DFT results

When Cu (Fm-3m) is measured, the longitudinal speed of sound is 4700 m/s (mean value), the transverse speed of sound is 2.325 km/s (polycrystal, 295 K) and the Debye temperature is 320 K (approximate, rounded value). GFN1-xTB (tight binding) predicts that Cu (space group Fm-3m) has a longitudinal speed of sound in a polycrystal of 3.565 km/s, a transverse speed of sound in a polycrystal of 1.539 km/s and an elastic Debye temperature of 215.0 K.
PBEsol predicts that AlBAs2 (space group P-4m2, no. 115) (uniaxial [100] strain of -0.5%) has a longitudinal speed of sound in a polycrystal of 6.444 km/s, a transverse speed of sound in a polycrystal of 3.784 km/s and an elastic Debye temperature of 476.7 K.
PET-OMAD-S (machine-learned potential) predicts that B2 LiMg has a longitudinal speed of sound in a polycrystal of 5.906 km/s, a transverse speed of sound in a polycrystal of 3.425 km/s and an elastic Debye temperature of 418.3 K.
PBEsol predicts that Ca3NSb (space group Pm-3m) (-0.8% uniaxial strain along [001]) has a longitudinal speed of sound in a polycrystal of 5.940 km/s, a transverse speed of sound in a polycrystal of 3.746 km/s and an elastic Debye temperature of 437.7 K.
MACE-MPA-0 (machine-learned potential) predicts that TaWMoRu (space group F-43m, no. 216) has a longitudinal speed of sound in a polycrystal of 5.348 km/s, a transverse speed of sound in a polycrystal of 2.538 km/s and an elastic Debye temperature of 338.1 K.
PBEsol predicts that CaAlSiH (space group P3m1, no. 156) (under biaxial strain of -3% in the (0001) plane) has a longitudinal speed of sound in a polycrystal of 7.168 km/s, a transverse speed of sound in a polycrystal of 4.225 km/s and an elastic Debye temperature of 550.8 K.
EAM (force field) predicts that CoCuAl2 (space group Fm-3m, no. 225) has a longitudinal speed of sound in a polycrystal of 4.444 km/s, a transverse speed of sound in a polycrystal of 1.964 km/s and an elastic Debye temperature of 278.4 K.
Measurements on unstrained PbS (Fm-3m) find a longitudinal speed of sound of 3.75 km/s (298 K) and a transverse speed of sound of 1900 m/s (300 K, ultrasonic pulse-echo). Measurements on unstrained PbS (cubic, Fm-3m) find a Debye temperature of 227 K (single crystal). PBE predicts that PbS (lead sulfide) (space group Fm-3m, no. 225) (in the unit cell of PbSe) has a longitudinal speed of sound in a polycrystal of 3.135 km/s, a transverse speed of sound in a polycrystal of 1.910 km/s and an elastic Debye temperature of 202.3 K.
PBEsol predicts that HfPtSi (space group F-43m, no. 216) (under biaxial strain of -0.75% in the (111) plane) has a longitudinal speed of sound in a polycrystal of 4.768 km/s, a transverse speed of sound in a polycrystal of 2.422 km/s and an elastic Debye temperature of 306.7 K.
PBEsol gives B1 barium selenide (under biaxial strain of -1% in the (001) plane) a longitudinal speed of sound in a polycrystal of 3.801 km/s, a transverse speed of sound in a polycrystal of 2.127 km/s and an elastic Debye temperature of 216.2 K.
PBE gives NaLi3I4 (space group Pm-3m) a longitudinal speed of sound in a polycrystal of 2.909 km/s, a transverse speed of sound in a polycrystal of 1.679 km/s and an elastic Debye temperature of 179.7 K.
Measurements on InAs (F-43m) at ambient pressure find a longitudinal speed of sound of 4.35 km/s, a transverse speed of sound of 2.35 km/s and a Debye temperature of 248 K. PBEsol gives zinc-blende indium arsenide (pressure: 3 GPa) a longitudinal speed of sound in a polycrystal of 4.234 km/s, a transverse speed of sound in a polycrystal of 2.118 km/s and an elastic Debye temperature of 236.1 K.
PET-OMAD-S (machine-learned potential) gives B1 potassium hydride a longitudinal speed of sound in a polycrystal of 4.338 km/s, a transverse speed of sound in a polycrystal of 2.670 km/s and an elastic Debye temperature of 312.9 K.
PBEsol predicts that Al3PN2 (space group Cmc21, no. 36) has a longitudinal speed of sound in a polycrystal of 9.289 km/s, a transverse speed of sound in a polycrystal of 5.153 km/s and an elastic Debye temperature of 726.8 K.
PET-OMAD-S (machine-learned potential) gives rock-salt scandium monosulfide (pressure: 5 GPa) a longitudinal speed of sound in a polycrystal of 7.355 km/s, a transverse speed of sound in a polycrystal of 4.064 km/s and an elastic Debye temperature of 531.8 K.
PET-OMAD-S (machine-learned potential) predicts that Ti4CN3 (space group Pm-3m, no. 221) has a longitudinal speed of sound in a polycrystal of 9.827 km/s, a transverse speed of sound in a polycrystal of 5.798 km/s and an elastic Debye temperature of 905.9 K.